Simulation summary

Ti2FeCoIr2Ga2 (P-4m2) by r²SCAN => energy above the hull (EAH) 41 meV atom⁻¹, cohesive energy 5.50 eV/atom, DOS at EF 0.18 per eV per atom, unrenormalised electronic heat capacity coefficient 3.36 mJ/(mol K²), crystallographic density Dx 11.4 g/cm³, E_form (SOC) -0.655 eV/atom
CaPd2Zn2 (I4/mmm) by r²SCAN => energy above the hull (EAH) 62 meV atom⁻¹, cohesive energy 3.22 eV/atom, DOS at EF 0.40 per eV per atom, unrenormalised electronic heat capacity coefficient 4.70 mJ/(mol K²), crystallographic density Dx 6.96 g/cm³
ZnSiO3 (Pbca) by r²SCAN => heat capacity at 50 K and constant volume 13.0 J/(mol K), heat capacity at 100 K and constant volume 34.0 J/(mol K), heat capacity at 200 K and constant volume 65.0 J/(mol K), heat capacity at 298 K and constant volume 84.0 J/(mol K), heat capacity at 600 K and constant volume 109.5 J/(mol K), heat capacity at 1000 K and constant volume 118.5 J/(mol K) [experimental value: ZnSiO3 (monoclinic, C2/c): heat capacity 84.8 J/(mol K) (298 K)]
CoNi₂Pd (#123), under biaxial strain of +1% in the (001) plane by PBEsol+DMFT => electronic specific heat coefficient 104.88 mJ/(mol K²)
LaYSc₄ (#63) by r²SCAN => energy above the hull (EAH) 100 meV atom⁻¹, cohesive energy 3.93 eV/atom, DOS at EF 1.26 per eV per atom, unrenormalised electronic heat capacity coefficient 17.82 mJ/(mol K²), crystallographic density Dx 4.02 g/cm³
rutile-type RuO₂ by PBEsol+DMFT => electronic specific heat coefficient 13.557 mJ/(mol K²) [experimental value: Sommerfeld coefficient 5.13 mJ/(mol K²) (from 1.1 to 10 K, from the heat capacity, on a single crystal)]
MgSc₂Pd₃ (#123) by PBEsol+DMFT => electronic specific heat coefficient 7.140 mJ/(mol K²)
rock-salt ZrN (#225) by r²SCAN, harmonic, at constant volume => constant-volume heat capacity at 298 K (r2SCAN, harmonic approximation) 39.8 J/(mol K) [experimental value: heat capacity 40.44 J/(mol K) (298.15 K)]
ordered V₃Sn₀.₅Ge₀.₅ (#200) by PBEsol+DMFT => electronic specific heat coefficient 24.496 mJ/(mol K²)
Cr₄InGeN₂ (#187) by r²SCAN => energy above the hull (EAH) 88 meV atom⁻¹, cohesive energy 4.07 eV/atom, DOS at EF 0.39 per eV per atom, unrenormalised electronic heat capacity coefficient 7.36 mJ/(mol K²), crystallographic density Dx 6.89 g/cm³
Ca₂IrPt₃Ge₄ (#115) by r²SCAN => energy above the hull (EAH) 9 meV atom⁻¹, cohesive energy 5.20 eV/atom, DOS at EF 0.31 per eV per atom, unrenormalised electronic heat capacity coefficient 7.3 mJ/(mol K²), crystallographic density Dx 10.39 g/cm³, E_form (SOC) -0.798 eV/atom
Pd₇BiTe₂ (#139) by r²SCAN => energy above the hull (EAH) 55 meV atom⁻¹, cohesive energy 3.80 eV/atom, DOS at EF 0.43 per eV per atom, unrenormalised electronic heat capacity coefficient 10.1 mJ/(mol K²), crystallographic density Dx 10.6 g/cm³, E_form (SOC) -0.216 eV/atom
Bi₂Ge₃Se₆ (#160) by r²SCAN+rVV10 => energy above the hull (EAH) 78 meV atom⁻¹, cohesive energy 3.30 eV/atom, DOS at EF 0.16 per eV per atom, unrenormalised electronic heat capacity coefficient 4.2 mJ/(mol K²), crystallographic density Dx 6.52 g/cm³, E_form (SOC) -0.218 eV/atom
Zr₄Zn₂In (#9) by r²SCAN => energy above the hull (EAH) 80 meV atom⁻¹, cohesive energy 4.27 eV/atom, DOS at EF 0.61 per eV per atom, unrenormalised electronic heat capacity coefficient 10.08 mJ/(mol K²), crystallographic density Dx 7.04 g/cm³
Ca₂In₃Sn₃ (#166) by r²SCAN, harmonic, at constant volume => constant-volume heat capacity at 298 K (r2SCAN, harmonic approximation) 195.2 J/(mol K)
Y₄ScAg₃ (#47) by r²SCAN => energy above the hull (EAH) 75 meV atom⁻¹, cohesive energy 3.81 eV/atom, DOS at EF 0.87 per eV per atom, unrenormalised electronic heat capacity coefficient 16.40 mJ/(mol K²), crystallographic density Dx 6.03 g/cm³